Crystal; Space group; observed; Theory; Remark; Bulk over shear modulus; Longitudinal sound speed [km/s]; Transverse sound speed [km/s]; Mean sound speed [km/s]; Debye temperature [K]; Minimum lattice thermal conductivity [W/(m K)]
V5Cr4Fe; P4/mmm, no. 123; -; DFT (r2SCAN); metallic, and in good metals electrons carry most of the heat; 1.85; 5.84; 3.27; 3.64; 465; 1.3
TiMoZn6; P4/mmm; -; DFT (r2SCAN); metallic, and in good metals electrons carry most of the heat; 1.78; 5.45; 3.09; 3.44; 422; 1.1
La6As3P2S; C2/m, no. 12; -; r2SCAN+rVV10; metallic, and in good metals electrons carry most of the heat; 1.65; 4.94; 2.86; 3.18; 311; 0.64
WPO5; P2_12_12_1, no. 19; -; r2SCAN+U; -; 1.44; 5.27; 3.16; 3.50; 421; 1.1
MnScInF6; P312, no. 149; -; r2SCAN+U; -; 3.15; 3.66; 1.73; 1.94; 223; 0.59
LaZn2GaGe; P4/nmm, no. 129; -; DFT (r2SCAN); metallic, and in good metals electrons carry most of the heat; 1.74; 4.53; 2.58; 2.87; 318; 0.74
Ca2LaCu4Ga2; C2/m; -; DFT (r2SCAN); metallic, and in good metals electrons carry most of the heat; 2.29; 4.30; 2.26; 2.53; 277; 0.66
HfRh4Zn2Ge; P4/mmm; -; DFT (r2SCAN); metallic, and in good metals electrons carry most of the heat; 2.65; 5.18; 2.60; 2.91; 358; 0.98
YPtAl4; Cmcm; -; DFT (r2SCAN); metallic, and in good metals electrons carry most of the heat; 1.77; 5.53; 3.14; 3.49; 394; 0.95
Mg2GeO4; Imma, no. 74; "Mg2GeO4 (Pnma): transverse speed of sound = 4.22 km/s (polycrystal, 98.3% dense, 293 K, ultrasonic); Mg2GeO4 (olivine structure, Pnma): longitudinal speed of sound = 7.4 km/s (polycrystal, bulk density 3.97 g/cm3)"; DFT (r2SCAN); -; 1.95; 8.04; 4.43; 4.94; 675; 2.0
HfCo6Ge6; P6/mmm, no. 191; -; DFT (r2SCAN); metallic, and in good metals electrons carry most of the heat; 1.74; 5.92; 3.38; 3.75; 477; 1.3
Ti2CrPt9; P4/mmm, no. 123; -; DFT (r2SCAN); metallic, and in good metals electrons carry most of the heat; 2.29; 4.73; 2.48; 2.78; 335; 0.89